Ba$_2$HoRuO$_6$ (Fm$\bar{3}$m, cubic) by r2SCAN and HSE06 => ε$_∞$ 5.03, ionic dielectric constant 20.2, optical index n 2.24, double refraction 0.000, sub-bandgap reflectance 0.147, electronic polarizability 19.8 Å³ per formula unit
berlinite (AlPO4) (P3121) by DFT (r2SCAN) => ε$_∞$ 2.32, ionic dielectric constant 2.17, optical index n 1.52, double refraction 0.009, sub-bandgap reflectance 0.043, electronic polarizability 5.67 Å³ per formula unit [experiment: electronic permittivity = 2.32 (in the basal plane, optical value quoted from Weber's handbook), refractive index = 1.524 (berlinite, mean of ordinary and extraordinary indices, wavelength not clearly stated)]
Ba$_2$AgSb (Fm$\bar{3}$m, cubic) by r2SCAN and r2SCAN+rVV10 => ε$_∞$ 21.5, ionic dielectric constant 12.8, optical index n 4.64, double refraction 0.000, sub-bandgap reflectance 0.417, electronic polarizability 29.3 Å³ per formula unit